## marcasite FeS2, point defect Vac_Fe, in the growth environment that most promotes this defect
r2SCAN with HSE06 band edges results
remark: further charges may be stable
formation energy at the VBM for charge state +2: 0.28 eV
formation energy at the VBM for charge state +1: 0.70 eV
formation energy at the VBM for charge state 0: 1.31 eV
formation energy at the VBM for charge state -1: 2.31 eV
formation energy at the VBM for charge state -2: 3.46 eV

## Hf6PdSn (Pm-3, no. 200)
r²SCAN results
remark: metallic, and in good metals electrons carry most of the heat
Pugh's ratio B/G: 2.28
P-wave velocity V_P: 3.79 km s⁻¹
transverse sound velocity: 1.99 km s⁻¹
average acoustic velocity: 2.23 km s⁻¹
Debye temperature: 242 K
lower limit of lattice thermal conductivity: 0.57 W m⁻¹ K⁻¹

## Ca5Sn2N6 (C2/m, no. 12)
r2SCAN shifted to the HSE06 gap results
principal refractive index at 589 nm (33° from a): 2.41
n (E ∥ b, λ = 589 nm): 2.56
refractive index (589 nm, 36° from c): 2.56

## La5FeRe3O16 (P-1)
r2SCAN+U results
electron effective mass m*: 7.70 m0

## Eu3ScPt4 (P4/mmm, no. 123)
r²SCAN results
remark: without LO-TO splitting
maximum zone-center phonon frequency (no LO-TO splitting): 225 cm^-1

## LaLuH2O2S2 (Pm)
MACE-MPA-0 (machine-learned potential) results
cell volume per atom: 17 Å^3/atom

## Ti4PSb3 (Cmmm, no. 65)
r²SCAN results
cell volume per atom: 20 Å^3/atom

## HfVAu4 (P4/mmm, no. 123), (101) face, 9.6-Å-thick slab
HSE results
electronic DOS in a window of about ±0.2 eV centered on the Fermi energy: 0.346 states/eV per atom
spin polarization near the Fermi level: 0.35 %
maximum site-projected spin moment: 2.607 μ_B

## K2NpBr2Cl4 (C2/m, no. 12)
r2SCAN+rVV10 results
energy above the convex hull: 12 meV atom⁻¹
cohesive energy per atom: 3.80 eV atom⁻¹
density ρ: 3.65 g/cm³
E_form (SOC): -2.138 eV atom⁻¹

## La2Mg2Zn15 (R-3m, no. 166)
r²SCAN results
CIELAB lightness: 87
a*: -2
b* coordinate in CIELAB colour space: 1
C*_ab: 3

## Rb4Hf4Ge3O16 (P-4, no. 81)
r2SCANh results
calculated bandgap energy: 4.8 eV

## Cr2SnGeO8 (C2/m, no. 12)
r2SCAN+U results
modulus of rigidity (G): 117 GPa
tensile modulus: 299 GPa
Poisson's ratio σ: 0.27
density ρ: 5.77 g/cm³
bulk modulus: 214 GPa
elastic anisotropy index Aᵁ: 1.7

## SnCd4Se4Te (R3m)
r2SCAN+rVV10 results
cell volume per atom: 24 Å^3/atom

## La8GeP3Te4 (R-3m)
r2SCAN+rVV10 results
CIELAB lightness: 59
a*: -6
b* coordinate in CIELAB colour space: -6
C*_ab: 9

## 4Hb-TaSe2 (P63/mmc), Ru substituting for Ta (site 2 of 2), 1 in 12
rVV10 results
electronic DOS in a window of about ±0.4 eV centered on the Fermi energy: 0.422 states/eV per atom

## Gd2PuO6 (Immm, no. 71)
r2SCAN+U results
enthalpy of formation: -3.3 eV atom⁻¹

## Sr2CaTi3O9 (Pm, no. 6), point defect Vac_Ti, 2c position, (x, y, z) = (0.5, 0.25, 0.01), growth chemical potentials minimizing the defect's E_form
r2SCAN with HSE06 band edges results
remark: further charges may be stable
formation energy at the VBM for charge state +2: 3.26 eV
formation energy at the VBM for charge state +1: 4.37 eV
formation energy at the VBM for charge state 0: 5.39 eV
formation energy at the VBM for charge state -1: 6.96 eV
formation energy at the VBM for charge state -2: 8.58 eV
formation energy at the VBM for charge state -4: 10.84 eV

## LaNiO3 (R-3c), neutral Ni vacancy, Ni-rich
r2SCAN+U results
formation energy: 3.9 eV

## TaRuSb (F-43m, no. 216), point defect Te_Sb, in the growth environment that most promotes this defect
r2SCAN with HSE06 band edges results
remark: further charges may be stable
formation energy at the VBM for charge state +1: -0.46 eV
formation energy at the VBM for charge state 0: 0.83 eV

## AlRhF6 (R-3, no. 148), electrons
HSE06 + SOC results
Seebeck coefficient α for a doping density of 1e+18/cm³ at 300 K: -771 μV K⁻¹
Seebeck coefficient α for a doping density of 1e+19/cm³ at 300 K: -573 μV K⁻¹
Seebeck coefficient α for a doping density of 1e+20/cm³ at 300 K: -375 μV K⁻¹
Seebeck coefficient α for a doping density of 1e+21/cm³ at 300 K: -184 μV K⁻¹

## AgPdAsO6 (P-31c, no. 163)
r²SCAN results
average net Bader charge per Ag atom: 1.29 e
average net Bader charge per Pd atom: 1.59 e
average net Bader charge per As atom: 2.83 e
average net Bader charge per O atom: -0.95 e

## Sc3GaO6 (R-3)
r²SCAN results
remark: without LO-TO splitting
maximum zone-center phonon frequency (no LO-TO splitting): 693 cm^-1

## h-BN (P63/mmc, no. 194), +2.4% (0001) biaxial strain
GFN1-xTB (tight binding) results
cell volume per atom: 10 Å^3/atom
experiment: unstrained BN (P63/mmc): volume 9.04 Å³/atom (diffraction)

## non-crystalline (Sn0.71Si0.29)O2
r2SCAN with HSE06's shift results
remark: a learned potential made the glass
n(633 nm): 1.881